First-principles data

formula; space group; case; method; remark; result; measured
Ir2RuSc3; P-3m1, #164; -; DFT-r2SCAN; -; "modulus of elasticity in shear 83.5 GPa; modulus of elasticity 216 GPa; Poisson's ratio σ 0.29; density 10.5 g/cm3; bulk modulus under hydrostatic loading 172 GPa; elastic anisotropy (universal index) 0.03"; -
MoSc2O6; P42/mnm, #136; conduction electrons; HSE06 with spin–orbit coupling; -; "thermopower at 600 K for a doping level of 1e+18 cm⁻³ -736 uV/K; thermopower at 600 K for a doping level of 1e+19 cm⁻³ -538 uV/K; thermopower at 600 K for a doping level of 1e+20 cm⁻³ -341 uV/K; thermopower at 600 K for a doping level of 1e+21 cm⁻³ -156 uV/K"; -
C8H9NO4S; P-1, #2; -; r²SCAN+rVV10; -; "shortest H–O bond length 1.01 Å; shortest H–N bond length 1.02 Å; shortest C–H bond length 1.08 Å; shortest C–O bond length 1.24 Å; minimum C–C interatomic distance 1.38 Å; shortest C–N bond length 1.39 Å"; -
a-S0.69Se0.24As0.07; -; -; DFT-r2SCAN; a learned potential made the glass; low-frequency dielectric constant 5.340; -
Mg3Sb2 (trimagnesium diantimonide); P-3m1, #164; -; optB86b-vdW; -; atomic volume 26 Å³/atom; volume = 26.18 Å³/atom (diffraction)
ZrCu3K2F12; C2, #5; -; r²SCAN+U; -; "mean Bader atomic volume of potassium 22.2 Å3; mean Bader atomic volume of copper 9.1 Å3; mean Bader atomic volume of zirconium 9.8 Å3; mean Bader atomic volume of fluorine 15.7 Å3"; -
CuMgAs2O7; P21/c; -; DFT-r2SCAN; -; "average phonon frequency of the Cu atoms 194 cm⁻¹; average phonon frequency of the Mg atoms 298 cm⁻¹; average phonon frequency of the As atoms 332 cm⁻¹; average phonon frequency of the O atoms 471 cm⁻¹"; -
SnCu6O8; Fm-3m, #225; -; r²SCAN+U; -; "shortest Cu–O bond length 1.92 Å; shortest Sn–O bond length 2.21 Å"; -
NbTaZr; I4mm, #107; -; DFT-r2SCAN; -; "density of states at the Fermi level with spin-orbit coupling 1.24 per eV per atom; E_coh (SOC) 6.40 eV per atom"; -
ZrHf3O; Pm-3m, #221; -; MACE-MPA-0 (machine-learned potential); -; minimum optical phonon frequency ω_min at the Γ point (imaginary modes negative) 65.38 cm⁻¹; -
Ga12RhLa2; P4/nbm, #125; -; DFT-r2SCAN; -; "mean Bader atomic volume of lanthanum 22.8 Å3; mean Bader atomic volume of rhodium 20.0 Å3; mean Bader atomic volume of gallium 18.8 Å3"; -
In2SiS3; P-1, #2; -; r²SCAN+rVV10; -; "rms vibrational amplitude of S in the a direction at 298 K 0.146 Å; rms displacement of S along the b axis at 298 K 0.153 Å; u_rms of S along c at 298 K 0.138 Å"; -
HfIr; Cmcm; -; DFT-r2SCAN; -; Fermi-level density of states 0.31 per eV per atom; -
In0.3125Al0.6875As0.8125Sb0.1875/GaAs0.375Sb0.625 heterojunction, (001) orientation, at the in-plane lattice constant of InP; -; -; HSE06 with spin–orbit coupling; -; "ΔEc (GaAs0.375Sb0.625 relative to In0.3125Al0.6875As0.8125Sb0.1875) -0.230 eV; ΔEv (In0.3125Al0.6875As0.8125Sb0.1875 relative to GaAs0.375Sb0.625) -0.623 eV; calculated energy gap of In0.3125Al0.6875As0.8125Sb0.1875 1.50 eV; calculated energy gap of GaAs0.375Sb0.625 0.648 eV"; -
CrPTe3; C2/m; +1% biaxial strain in the (001) plane; rev-vdW-DF2; -; "maximum first-shell bond length around chromium 2.724 Å; relative change in the (001) interplanar spacing -0.966 %"; -
spinel zinc gallium oxide; Fd-3m, #227; +1% biaxial strain in the (001) plane; DFT-r2SCAN; -; "energy difference ΔE with respect to the unstrained lattice 1.503 meV atom⁻¹; mean in-plane normal stress in the tension-positive convention 2.394 GPa"; -
Ba4SiAt4; C2/m, #12; -; r²SCAN+rVV10; -; atomic volume 48 Å³/atom; -
GaRh6Mg5; Immm, #71; -; DFT-r2SCAN; -; "modulus of elasticity in shear 72.3 GPa; modulus of elasticity 185 GPa; Poisson's ratio σ 0.28; density 7.73 g/cm3; bulk modulus under hydrostatic loading 139 GPa; elastic anisotropy (universal index) 0.13"; -
bixbyite diindium trioxide; Ia-3, #206; F in an interstitial position neighboring In-site Zr; DFT-HSE06; -; "total magnetisation (charge state +1) 1 μB; total magnetisation (charge state 0) 0 μB"; -
Ti2ZrTe4; C2/m, #12; -; r²SCAN with spin–orbit coupling; -; "μ_orb of Ti (spins ∥ [0.09 0 1]) -0.009 μB; μ_orb of Zr (spins ∥ b) -0.009 μB; μ_orb of Ti (spins ∥ b) -0.020 μB"; -
Ca2ScTaN4; P2/m; -; r²SCAN shifted to the HSE06 gap; -; "calculated offset of the absorption onset above the band gap 1.15 eV; E_onset (direct absorption, α = 10/μm) 2.26 eV; direct optical absorption coefficient α at λ = 589 nm 4.3 per μm; theoretical maximum power conversion efficiency of a 0.5 μm thick solar cell from direct absorption 11.7 %"; -
SnRh6Cr; P4/mmm, #123; neutral Sn monovacancy, 32-atom cell; PBEsol+DMFT; -; "largest persistent d-electron local moment in the paramagnet 1.533 μB; largest instantaneous d-shell moment m_inst 2.602 μB"; -
IrPdSrO6; P-31c, #163; -; DFT-r2SCAN; -; "mean on-site interatomic force constant (IFC) for Sr 92 N/m; mean on-site interatomic force constant (IFC) for Pd 568 N/m; mean on-site interatomic force constant (IFC) for Ir 707 N/m; mean on-site interatomic force constant (IFC) for O 221 N/m"; -
LaPTe; P21/m, #11; -; r²SCAN+rVV10; -; average interband ε₂ between 800 and 2500 nm 9.6; -
Al3GaO6; R-3, #148; O monovacancy, site 18f at 0.0 0.31 0.13, in the growth that favours it most; r²SCAN with HSE06 band edges; further charges may be stable; defect formation energy at mid-gap 2.98 eV; -
MnMg2AsO6; P1, #1; -; r²SCAN+U; -; "Mg RMS displacement per axis at 298 K 0.070 Å; Mn RMS displacement per axis at 298 K 0.060 Å; As RMS displacement per axis at 298 K 0.053 Å; O RMS displacement per axis at 298 K 0.069 Å"; -
YbAg2; Imma; -; DFT-r2SCAN; -; density of states at the Fermi level with spin-orbit coupling 1.26 per eV per atom; -
NiRh4Sr2Sb3; P-4m2, #115; -; mBEEF; doubtful: it includes the strain energy of another functional's geometry; E_form -0.7 eV per atom; -
3C-carborundum; F-43m, #216; self-trapped electron polaron; DFT-r2SCAN; no self-trapped carrier was found; energy gain of the trapped state over the delocalized state 0.00 eV; -
CuRh2Te; I4/mmm, #139; -; DFT-r2SCAN; -; "modulus of elasticity in shear 53.8 GPa; modulus of elasticity 147 GPa; Poisson's ratio σ 0.36; density 11 g/cm3; bulk modulus under hydrostatic loading 180 GPa; elastic anisotropy (universal index) 0.50"; -
Rh2AsO6; Pnnm; -; DFT-r2SCAN; -; "ħω_p 1.27 eV; rms band velocity at the Fermi level 1.21 ×10⁵ m/s; ρ0λ product 40.4 ×10⁻¹⁶ Ω m²; minimum unscreened plasma frequency 0.93 eV; maximum plasma frequency 1.50 eV; ρλ along the most favorable axis 33.2 ×10⁻¹⁶ Ω m²"; -
Ba2SeS; I41/amd, #141; -; r²SCAN+rVV10 shifted to the HSE06 gap; -; "E_onset (direct absorption, α = 1/μm) 3.06 eV; calculated offset of the absorption onset above the band gap 0.13 eV; E_onset (direct absorption, α = 10/μm) 3.38 eV; direct optical absorption coefficient α at λ = 589 nm 0.00 per μm; theoretical maximum power conversion efficiency of a 0.5 μm thick solar cell from direct absorption 4.1 %"; -